Reported measurements

Q: What volume of the unit cell has been measured for C7H9BrIN (P-1, Z = 2, 120 K, diffraction)?
A: 462.6 Å³.

Q: What volume of the unit cell has been measured for Ca3PbO (Pm-3m, Z = 1, single crystal, 295 K, single-crystal X-ray diffraction)?
A: 114.1 Å³.

Q: What volume of the unit cell has been measured for PrSnPt (Pnma, 12 atoms per cell, powder X-ray diffraction)?
A: 275.2 Å³.

Q: What volume of the unit cell has been measured for Hf5Si3 (D8_8 hexagonal, P63/mcm, 16 atoms per cell)?
A: 299.4 Å³.

Q: What volume of the unit cell has been measured for MnTe (P63/mmc, Z = 2, diffraction)?
A: 100.3 Å³.

Task: give the experimental result for MnF2 (P42/mnm, 6 atoms per cell, diffraction).
Answer: volume of the unit cell 78.64 Å³

Task: give the experimental result for ErS (NaCl type, Fm-3m, Z = 4).
Answer: volume of the unit cell 159.6 Å³

Task: give the experimental result for Bi2Te3 (tellurobismuthite, R-3m, Z = 3, hexagonal axes).
Answer: volume of the unit cell 507.3 Å³

Task: give the experimental result for Ho6Co2Ga (Immm, 36 atoms per cell).
Answer: volume of the unit cell 853.8 Å³

Q: What volume of the unit cell has been measured for Tl3Co(NO2)6 (J2_1 or related cubic structure, Fm-3, Z = 4)?
A: 1239 Å³.

Q: What volume of the unit cell has been measured for LiMg3P3O11 (Pnma, 72 atoms per cell, 298 K, diffraction)?
A: 796.4 Å³.

Task: give the experimental result for NaVPO5 (P21/c, Z = 4, 293 K, diffraction).
Answer: volume of the unit cell 355 Å³